Experiments find that C12H8Br2HgN6 (P-1, 29 atoms per cell, 298 K, diffraction) has a volume of the conventional unit cell of 375 Å³.
Experiment gives CuH24C6S2N4O8 (Pnnm, 90 atoms per cell, 150 K, diffraction) a volume of the conventional unit cell of 795 Å³.
Experiments find that NpMn2 (Laves phase, Fd-3m, 24 atoms per cell, polycrystal) has a volume of the conventional unit cell of 378 Å³.
Experiments find that PrCuBi2 (P4/nmm, 8 atoms per cell, powder X-ray diffraction) has a volume of the conventional unit cell of 201 Å³.
Experiments find that Na2S (anti-fluorite, Fm-3m, 12 atoms per cell, 298 K) has a volume of the conventional unit cell of 279 Å³.
Experiments find that NaMnVO4 (Pnma, 28 atoms per cell, 293 K, diffraction) has a volume of the conventional unit cell of 350 Å³.
Experiments find that C7H8O3 (P-1, Z = 2, 293 K, diffraction) has a volume of the conventional unit cell of 344 Å³.
Experiment gives Pr (α, hcp, P63/mmc, 2 atoms per cell) a volume of the conventional unit cell of 69 Å³.